| formula | space group | system | method | remark | result | experiment |
|---|---|---|---|---|---|---|
| theta-Al2O3 | C2/m | holes | HSE06 with spin–orbit coupling | - | Seebeck coefficient at 600 K (doping 1e+18 per cm³) 743 μV/K; Seebeck coefficient at 600 K (doping 1e+19 per cm³) 545 μV/K; Seebeck coefficient at 600 K (doping 1e+20 per cm³) 348 μV/K; Seebeck coefficient at 600 K (doping 1e+21 per cm³) 159 μV/K | - |
| TiMo2AlC2 MAX phase | - | (0001) slab, terminated by Mo over C | r²SCAN | - | work function 4.71 eV | - |
| Pt2 Sc1 Zn4 | P42/mnm | - | r²SCAN | - | electrons per atom (filled shells, Sc 3d) 1.8; band centre from the Fermi level (filled shells, Sc 3d) -2.46 eV; electrons per atom (filled shells, Pt 5d) 9.3; band centre from the Fermi level (filled shells, Pt 5d) -3.54 eV; electrons per atom (filled shells, Zn 3d) 10; band centre from the Fermi level (filled shells, Zn 3d) -7.56 eV | - |
| FeCmTeO6 | P-31c | - | r2SCAN+U | - | net moment 2 μB per formula unit; magnetisation 0.20 T | - |
| Ga1 Ni4 Si3 Y2 | P-4m2 | - | r²SCAN | metallic, and in good metals electrons carry most of the heat | bulk over shear modulus 2.11; longitudinal sound speed 6.12 km/s; transverse sound speed 3.30 km/s; mean sound speed 3.68 km/s; Debye temperature 445 K; minimum lattice thermal conductivity 1.2 W/(m K) | - |
| Al1 Se5 Sr2 Tb1 | Cmc21 | Se vacancy defect, site 4a at 0 0.5 0.91 | r2SCAN+rVV10 with HSE06 band edges | further charges may be stable | zero phonon line (hole capture at charge +1) 1.24 eV; relaxation energy (hole capture at charge +1) 1.09 eV; mean phonon energy (hole capture at charge +1) 19 meV; lower bound on the Huang Rhys factor (hole capture at charge +1) 56.7; classical barrier to nonradiative capture (hole capture at charge +1) 0.01 eV | - |
| Cu1 La4 N1 | Pmmn | - | r²SCAN | - | mean Bader basin volume (La) 32.5 Å³; mean Bader basin volume (Cu) 32.2 Å³; mean Bader basin volume (N) 15.9 Å³ | - |
| LiYb(CN2)2 | Pbcn | - | r²SCAN | - | other spins edge below the valence band top 0.06 eV; other spins edge above the conduction band bottom 3.80 eV | - |
| Ge1 Pt8 Sr3 | R3m | - | r²SCAN | - | states at Fermi level with spin-orbit coupling 0.55 per eV per atom | - |
| baddeleyite-type TiO2 | - | - | G₀W₀@r2SCAN | - | calculated excess of the least direct gap over the band gap by G0W0, before the exciton 0.05 eV | - |
| sinoite (Si2N2O) | - | B–vacancy complex (B_Si–v_N) | HSE | B_Si–v_N(+2) can rearrange into a lower defect; B_Si–v_N can rearrange into a lower defect | metastable transition level above valence band (+2/+1) 1.34 eV; metastable transition level below conduction band (+2/+1) 5.26 eV | - |
| Co3 Fe2 Ni1 Pt2 | I-4m2 | - | GGA-PBEsol | - | magnetic moment 1.49 μB/atom | - |
| Pnma PbBr2(001) on F-43m InP(111)B | - | - | r2SCAN+rVV10 with HSE06 band edges | - | valence offset (film less substrate) -2.39 eV | - |
| chalcopyrite ZnGeP2 | I-42d | +3.38% shear strain between [100] and [001] | PET-MAD-S 1.6 (machine-learned potential) | - | energy relative to the unstrained cell 4.259 meV/atom; shear stress 2.050 GPa | - |
| Cu1 Ir1 La2 O6 | C2/m | - | r2SCAN+U | - | mean Bader charge (La) 2.15 e; mean Bader charge (Cu) 1.18 e; mean Bader charge (Ir) 1.72 e; mean Bader charge (O) -1.20 e | - |
| H9 K2 Re1 | P-62m | conduction electrons | r2SCAN with spin–orbit coupling | - | Seebeck coefficient at 300 K (doping 1e+18 per cm³) -766 μV/K; Seebeck coefficient at 300 K (doping 1e+19 per cm³) -568 μV/K; Seebeck coefficient at 300 K (doping 1e+20 per cm³) -369 μV/K; Seebeck coefficient at 300 K (doping 1e+21 per cm³) -168 μV/K | - |
| K2PrSbS4 | P2/c | (31-1) surface | r2SCAN+rVV10 | - | surface energy 0.42 J/m2 | - |
| Au1 Ge1 N2 V4 | P-6m2 | - | r²SCAN | - | reflectance (450 nm) 50 %; reflectance (550 nm) 59 %; reflectance (633 nm) 60 %; reflectance (650 nm) 60 % | - |
| B1 Co2 Zn1 | C2/m | - | r²SCAN | - | quadrupole coupling size (B) 0.361 MHz; highest NQR line (B) 0.181 MHz | - |
| B2 Ni3 O6 | Pnnm | - | r2SCAN+U | - | volume 9.1 Å³/atom | volume 9.07 Å³/atom (diffraction) |
| CuZn(110) on a wurtzite-structured BeO(10−10) substrate | - | - | r2SCAN+rVV10 | - | spacing 2.36 Å | - |
| Ir1 Si1 U1 | Pnma | - | r²SCAN | - | nearest neighbours (Ir–Si) 2.50 Å; nearest neighbours (U–Ir) 2.89 Å | - |
| Ti5Ge3 | P63/mcm | - | r2SCANh | - | spin moment of Ti 0.00 μB | - |
| Ag1 Se1 Tl1 | Pnma | - | r²SCAN | - | calculated smallest direct gap 0.907 eV | - |